Simulation summary

monoclinic CsRbTl$_{2}$Br$_{4}$ (No. 10) by r²SCAN+rVV10 => E$_{form}$ -1.4 eV per atom
Ruddlesden-Popper strontium orthotitanate by r²SCANh => E$_{form}$ -3.4 eV per atom [experiment: formation enthalpy -2288 kJ/mol (298 K, Kubaschewski's thermochemical tables)]
AlGeO₆Ta (P4₂nm) by GGA-PBEsol => E$_{form}$ -2.6 eV per atom
orthorhombic Pd$_{5}$PtSn$_{2}$ (No. 55) by r²SCAN => E$_{form}$ -0.5 eV per atom